First-principles data

1. Li$_{4}$Mn$_{3}$HfS$_{8}$ in R$\bar{3}$m: r²SCAN hull distance 28 meV per atom, cohesive energy (E$_{coh}$) 4.22 eV atom⁻¹, DOS at E$_{F}$ 0.32 per eV per atom, band-structure Sommerfeld coefficient γ$_{band}$ 12.0 mJ/(mol K²), crystallographic density D$_{x}$ 3.83 g/cm³, formation energy with SOC -1.346 eV atom⁻¹
2. FeTa$_{3}$S$_{6}$ in P6$_{3}$22: r²SCAN hull distance 0.0 meV per atom, cohesive energy (E$_{coh}$) 5.79 eV atom⁻¹, DOS at E$_{F}$ 0.34 per eV per atom, band-structure Sommerfeld coefficient γ$_{band}$ 8.0 mJ/(mol K²), crystallographic density D$_{x}$ 7.40 g/cm³, formation energy with SOC -1.154 eV atom⁻¹
3. TaMo in Cmmm: r²SCAN hull distance 94 meV per atom, cohesive energy (E$_{coh}$) 6.90 eV atom⁻¹, DOS at E$_{F}$ 0.70 per eV per atom, band-structure Sommerfeld coefficient γ$_{band}$ 3.32 mJ/(mol K²), crystallographic density D$_{x}$ 13.77 g/cm³, formation energy with SOC -0.109 eV atom⁻¹
4. Mg8Pd2Sn in Imm2: r²SCAN hull distance 60 meV per atom, cohesive energy (E$_{coh}$) 2.60 eV atom⁻¹, DOS at E$_{F}$ 0.29 per eV per atom, band-structure Sommerfeld coefficient γ$_{band}$ 7.6 mJ/(mol K²), crystallographic density D$_{x}$ 3.95 g/cm³, formation energy with SOC -0.315 eV atom⁻¹
5. LaSc$_{3}$Al$_{8}$ in P3m1: r²SCAN hull distance 46 meV per atom, cohesive energy (E$_{coh}$) 4.22 eV atom⁻¹, DOS at E$_{F}$ 0.56 per eV per atom, band-structure Sommerfeld coefficient γ$_{band}$ 15.8 mJ/(mol K²), crystallographic density D$_{x}$ 3.53 g/cm³
6. Rh$_{3}$Bi$_{14}$ in Fddd: r2SCAN+rVV10 hull distance 29 meV per atom, cohesive energy (E$_{coh}$) 3.22 eV atom⁻¹, DOS at E$_{F}$ 0.43 per eV per atom, band-structure Sommerfeld coefficient γ$_{band}$ 17.2 mJ/(mol K²), crystallographic density D$_{x}$ 11.25 g/cm³, formation energy with SOC -0.056 eV atom⁻¹; vs experiment: Sommerfeld coefficient = 8.01 mJ/(mol K²) (by heat capacity, on single crystals)
7. V$_{2}$Ru$_{5}$Ir in Amm2: r²SCAN hull distance 45 meV per atom, cohesive energy (E$_{coh}$) 6.20 eV atom⁻¹, DOS at E$_{F}$ 1.04 per eV per atom, band-structure Sommerfeld coefficient γ$_{band}$ 19.52 mJ/(mol K²), crystallographic density D$_{x}$ 12.28 g/cm³, formation energy with SOC -0.212 eV atom⁻¹
8. BaZnP in C2/m: r2SCAN+rVV10 hull distance 96 meV per atom, cohesive energy (E$_{coh}$) 3.34 eV atom⁻¹, DOS at E$_{F}$ 0.14 per eV per atom, band-structure Sommerfeld coefficient γ$_{band}$ 0.99 mJ/(mol K²), crystallographic density D$_{x}$ 4.75 g/cm³
9. LaNiAuSn$_{2}$ in P4/nmm: r²SCAN hull distance 0.0 meV per atom, cohesive energy (E$_{coh}$) 4.38 eV atom⁻¹, DOS at E$_{F}$ 0.38 per eV per atom, band-structure Sommerfeld coefficient γ$_{band}$ 4.50 mJ/(mol K²), crystallographic density D$_{x}$ 9.55 g/cm³, formation energy with SOC -0.675 eV atom⁻¹
10. TiW in I4/mmm: r²SCAN hull distance 75 meV per atom, cohesive energy (E$_{coh}$) 6.30 eV atom⁻¹, DOS at E$_{F}$ 1.32 per eV per atom, band-structure Sommerfeld coefficient γ$_{band}$ 6.24 mJ/(mol K²), crystallographic density D$_{x}$ 11.92 g/cm³, formation energy with SOC 0.029 eV atom⁻¹
11. Pd$_{8}$Sb in I4/mmm: r²SCAN hull distance 1 meV per atom, cohesive energy (E$_{coh}$) 4.14 eV atom⁻¹, DOS at E$_{F}$ 0.99 per eV per atom, band-structure Sommerfeld coefficient γ$_{band}$ 20.88 mJ/(mol K²), crystallographic density D$_{x}$ 11.65 g/cm³, formation energy with SOC -0.209 eV atom⁻¹
12. MgAu$_{14}$Ga in P4/mmm: r²SCAN hull distance 26 meV per atom, cohesive energy (E$_{coh}$) 3.39 eV atom⁻¹, DOS at E$_{F}$ 0.33 per eV per atom, band-structure Sommerfeld coefficient γ$_{band}$ 12.3 mJ/(mol K²), crystallographic density D$_{x}$ 17.05 g/cm³, formation energy with SOC -0.112 eV atom⁻¹
13. Nb$_{3}$Mn$_{8}$Ga in P3m1: r²SCAN hull distance 66 meV per atom, cohesive energy (E$_{coh}$) 4.04 eV atom⁻¹, DOS at E$_{F}$ 0.76 per eV per atom, band-structure Sommerfeld coefficient γ$_{band}$ 21.6 mJ/(mol K²), crystallographic density D$_{x}$ 7.62 g/cm³
14. MoCrAs2 in Pmc21: r²SCAN hull distance 90 meV per atom, cohesive energy (E$_{coh}$) 3.98 eV atom⁻¹, DOS at E$_{F}$ 0.29 per eV per atom, band-structure Sommerfeld coefficient γ$_{band}$ 2.72 mJ/(mol K²), crystallographic density D$_{x}$ 7.59 g/cm³
15. SrMg$_{2}$Pt$_{4}$Ge$_{4}$ in I$\bar{4}$2m: r²SCAN hull distance 36 meV per atom, cohesive energy (E$_{coh}$) 4.66 eV atom⁻¹, DOS at E$_{F}$ 0.32 per eV per atom, band-structure Sommerfeld coefficient γ$_{band}$ 8.4 mJ/(mol K²), crystallographic density D$_{x}$ 9.31 g/cm³, formation energy with SOC -0.692 eV atom⁻¹
16. Ta$_{2}$Ru$_{5}$P in Pbam: r²SCAN hull distance 0.0 meV per atom, cohesive energy (E$_{coh}$) 6.83 eV atom⁻¹, DOS at E$_{F}$ 0.33 per eV per atom, band-structure Sommerfeld coefficient γ$_{band}$ 6.16 mJ/(mol K²), crystallographic density D$_{x}$ 13.16 g/cm³, formation energy with SOC -0.481 eV atom⁻¹
17. Bi2CuIrO6 in P-1: r2SCAN+U hull distance 97 meV per atom, DOS at E$_{F}$ 0.15 per eV per atom, band-structure Sommerfeld coefficient γ$_{band}$ 3.5 mJ/(mol K²), crystallographic density D$_{x}$ 10.14 g/cm³, formation energy with SOC -1.007 eV atom⁻¹
18. AgZn3Al2 in Pmc21: r²SCAN hull distance 65 meV per atom, cohesive energy (E$_{coh}$) 2.37 eV atom⁻¹, DOS at E$_{F}$ 0.29 per eV per atom, band-structure Sommerfeld coefficient γ$_{band}$ 4.14 mJ/(mol K²), crystallographic density D$_{x}$ 6.41 g/cm³
19. Ca$_{2}$LaBiN in P4/mmm: r2SCAN+rVV10 hull distance 59 meV per atom, cohesive energy (E$_{coh}$) 4.38 eV atom⁻¹, DOS at E$_{F}$ 0.45 per eV per atom, band-structure Sommerfeld coefficient γ$_{band}$ 5.35 mJ/(mol K²), crystallographic density D$_{x}$ 6.02 g/cm³, formation energy with SOC -1.166 eV atom⁻¹
20. FeNi$_{2}$Ga$_{3}$ in P4/mmm: r²SCAN hull distance 112 meV per atom, cohesive energy (E$_{coh}$) 3.99 eV atom⁻¹, DOS at E$_{F}$ 0.35 per eV per atom, band-structure Sommerfeld coefficient γ$_{band}$ 4.92 mJ/(mol K²), crystallographic density D$_{x}$ 8.61 g/cm³
21. Zr$_{6}$AuIn in P4/mmm: r²SCAN hull distance 55 meV per atom, cohesive energy (E$_{coh}$) 5.28 eV atom⁻¹, DOS at E$_{F}$ 0.88 per eV per atom, band-structure Sommerfeld coefficient γ$_{band}$ 16.56 mJ/(mol K²), crystallographic density D$_{x}$ 8.27 g/cm³, formation energy with SOC -0.295 eV atom⁻¹
22. Ti$_{2}$Ni$_{2}$Rh$_{2}$GaAl in P$\bar{4}$m2: r²SCAN hull distance 56 meV per atom, cohesive energy (E$_{coh}$) 5.26 eV atom⁻¹, DOS at E$_{F}$ 0.28 per eV per atom, band-structure Sommerfeld coefficient γ$_{band}$ 5.28 mJ/(mol K²), crystallographic density D$_{x}$ 8.04 g/cm³
23. Ti$_{6}$Ga$_{5}$Al in C2/m: r²SCAN hull distance 2 meV per atom, cohesive energy (E$_{coh}$) 4.34 eV atom⁻¹, DOS at E$_{F}$ 0.63 per eV per atom, band-structure Sommerfeld coefficient γ$_{band}$ 17.9 mJ/(mol K²), crystallographic density D$_{x}$ 5.91 g/cm³
24. ScNi$_{5}$P in P4/mmm: r²SCAN hull distance 65 meV per atom, cohesive energy (E$_{coh}$) 4.87 eV atom⁻¹, DOS at E$_{F}$ 0.29 per eV per atom, band-structure Sommerfeld coefficient γ$_{band}$ 4.69 mJ/(mol K²), crystallographic density D$_{x}$ 7.28 g/cm³